crystal; space group; case; method; remark; result; measured
Hg2PCl; Pmma; -; r²SCAN+rVV10; -; "electric field gradient Vzz at P 1.99 ×10²¹ V/m²; electric field gradient asymmetry η at the phosphorus nucleus 0.28; electric field gradient Vzz at Cl 7.63 ×10²¹ V/m²; electric field gradient asymmetry η at the chlorine nucleus 0.37; unsigned quadrupole coupling constant (QCC) of Cl 15.1 MHz; frequency of the uppermost Cl NQR line 7.70 MHz"; -
YbPdBi; F-43m; (110) surface, 11.7 Å film; PBEsol; doubtful; average DOS within approximately ±0.2 eV of the Fermi level 5.985 states/eV per atom; -
BaTm2Se4; Pnma; at 600 K; r²SCAN+rVV10; -; "50% thermal conductivity accumulation frequency 39 1/cm; 90% thermal conductivity accumulation frequency 90 1/cm"; -
MnTiTeO6; P-31c; -; r²SCAN+U; -; "Mn-projected mean phonon frequency 157 1/cm; Ti-projected mean phonon frequency 309 1/cm; Te-projected mean phonon frequency 247 1/cm; O-projected mean phonon frequency 463 1/cm"; -
amorphous Si39Y36Al25 oxynitride with 20% N; -; -; r²SCAN+rVV10; "a learned potential made the glass; this method failed its lab check; its conductivities tend to be low"; 600 K thermal conductivity by the Allen-Feldman (AF) method 1.03 W/(m K); -
CsAcSnS3; P21/m; -; r²SCAN+rVV10; -; "nearest-neighbour bond length d(Sn–S) 2.51 Å; nearest-neighbour bond length d(Ac–S) 2.94 Å; nearest-neighbour bond length d(Cs–S) 3.53 Å"; -
geikielite (MgTiO3); R-3; -; a hybrid's calculation of manganese's light (HSE06 ΔSCF on r²SCAN+U's structure, scaled to measurement); -; luminescence energy of divalent manganese 1.708 eV; -
Hf2Pt2Co2ZnGa; P-4m2; at 4.5 GPa; r2SCAN; -; net spin moment 0.38 μB per atom; -
YPSe4; P-1; -; r²SCAN and r²SCAN+rVV10; -; "high-frequency dielectric constant ε∞ 6.07; lattice contribution to the static dielectric constant 2.81; index of refraction 2.46; birefringence 0.359; reflectance in the transparent region below the gap 0.179; αe 24.3 Å³ per formula unit"; -
Ti8AlSb2 (100) surface; C2/m; 13.3 Å film; HISS; -; work function 3.96 eV; -
LiMgP; Pnma; -; r2SCAN; -; "electron DOS effective mass 0.60 m_e; NC (300 K) 1.2e+19 per cm³; energy difference between the first and second conduction bands 0.00 eV; hole effective mass mp* 0.77 m_e; mdh* 1.8 m_e; valence band effective density of states Nv at 300 K 6.2e+19 per cm³"; -
L12-ordered CrPt3; -; -; SCAN+rVV10; -; "average DOS within approximately ±0.2 eV of the Fermi level 1.064 states/eV per atom; Fermi-surface average of vF 3.676 10⁵ m/s; spin polarization near the Fermi level 53.65 %; maximum spin magnetic moment on a single atom 3.037 μ_B"; ordered moment 2.22 μB (for Cr, 300 K, ordered alloy)
ordered Mg0.5Zn0.5S0.25Te0.75; Pmm2; +3% uniaxial strain along [100], other dimensions held; r2SCAN; -; "nearest-neighbor distance averaged over all atoms 2.570 Å; min. S–1NN distance 2.466 Å; largest S–ligand distance in the first coordination shell 2.526 Å"; -
cubic hafnium(IV) nitride; I-43d; at 600 K; r2SCAN; -; median velocity of the phonons responsible for heat conduction 2.0 km/s; -
C2H18MgN2O12S2; P-1; -; HSE06; -; computed electronic band gap 7.54 eV; -
SrIrRhO6; P-31m; -; PBEsol; -; computed electronic band gap 0.00 eV; -
PdH2I4; P-1; -; r²SCAN+rVV10; -; "energy above the convex hull 60 meV per atom; atomization energy per atom 2.19 eV/atom; theoretical density 4.83 g/cc; formation enthalpy with spin-orbit coupling -0.050 eV/atom"; -
Pt9Pd2Au; P4/mmm; Zn substituting for Pt (site 3 of 4), 1 in 36; r2SCAN; -; substitution energy -1.35 eV; -
C19H31ClN2O; P1; -; r²SCAN+rVV10; -; energy separation between the two highest valence bands 0.16 eV; -
V2Mn3CoSi2; R3m; neutral vanadium-site vacancy (v_V) (next to 1 Co and 7 Mn), 32-atom cell, from the pure elements; r2SCAN; doubtful; E_form 2.57 eV; -
MnPdSeS3; Cm; +1.6% uniaxial strain along [010]; r²SCAN+rVV10; -; net spin moment 0.49 μB per atom; -
ordered NiSb1.5As0.5; Pm; -; r2SCAN; -; average volume per atom 19.9 A^3/atom; -
orthorhombic MnNiSi; -; -; PBEsol+DMFT at 600 K with a fixed double counting, paramagnetic; -; "energy gap from paramagnetic DMFT 0.0 eV; largest equal-time local moment ⟨m_z²⟩^(1/2) from dynamical mean-field theory (DMFT) 3.08 μ_B; maximum persistent local moment μ_loc (one Cartesian component, paramagnetic DMFT) 2.71 μ_B"; -
MgSnP2; I-42d; -; Boltzmann equation in r²SCAN; -; "coherence fraction κC/(κP + κC) at 300 K from r2SCAN BTE calculations 0.66 %; ratio of maximum to minimum directional lattice thermal conductivity at 300 K from the Boltzmann transport equation with the r2SCAN functional 1.16; 300 K lattice thermal conductivity (LTC) in the lowest-κ direction from r2SCAN Boltzmann transport calculations 18.48 W/(m K); mean fractional phonon linewidth at T = 300 K from r²SCAN Boltzmann transport calculations 0.72 %; isotropic average of the lattice thermal conductivity tensor at 300 K (Boltzmann transport, r2SCAN meta-GGA) 19.48 W/(m K)"; -
Sr2P2TeO9; P-1; electrons; r²SCAN + SOC; -; "thermopower S with 1e+18 carriers/cm³ at 900 K -697 μV/K; thermopower S with 1e+19 carriers/cm³ at 900 K -499 μV/K; thermopower S with 1e+20 carriers/cm³ at 900 K -300 μV/K; thermopower S with 1e+21 carriers/cm³ at 900 K -100 μV/K"; -
SrCuO2; Cmcm; Rb substituting for Sr, 12.5% Rb; HSEsol; -; average DOS within approximately ±0.4 eV of the Fermi level 0.111 states/eV per atom; -
BaSrMgAg; Amm2; -; r2SCAN; -; "electric field gradient Vzz at Ba -1.16 ×10²¹ V/m²; electric field gradient asymmetry η at the barium nucleus 0.25; unsigned quadrupole coupling constant (QCC) of Ba 6.61 MHz; frequency of the uppermost Ba NQR line 3.34 MHz; electric field gradient Vzz at Sr 2.46 ×10²¹ V/m²; electric field gradient asymmetry η at the strontium nucleus 0.64"; -
BiCu3Ni4O12; Im-3; -; r²SCAN+U; -; "absorption cross section per unit volume of a small sphere in water from 400 to 700 nm 18 μm²/μm³; absorption cross section per unit volume of a small sphere in water from 700 to 1350 nm 12 μm²/μm³"; -
LiSr2AgP2; P-6m2; -; HSE06; -; "computed smallest direct gap 1.470 eV; orientationally averaged effective hole mass (harmonic average) 0.184 m_e"; -
Rh(111) coating on BaWO4(001) (scheelite type); -; -; r²SCAN+rVV10; -; interfacial distance 2.13 Å; -
calcium thioaluminate; I422; -; HISS; -; lowest Γ-point phonon frequency excluding acoustic modes (imaginary reported as negative) 68.04 1/cm; -
tetragonal iron(II) chromite; -; -; r²SCAN+U; -; "lattice vibrational free energy at 50 K 73 meV per atom; lattice vibrational free energy at 100 K 73 meV per atom; lattice vibrational free energy at 200 K 66 meV per atom; lattice vibrational free energy at 298 K 54 meV per atom; lattice vibrational free energy at 600 K -20 meV per atom; lattice vibrational free energy at 1000 K -173 meV per atom"; -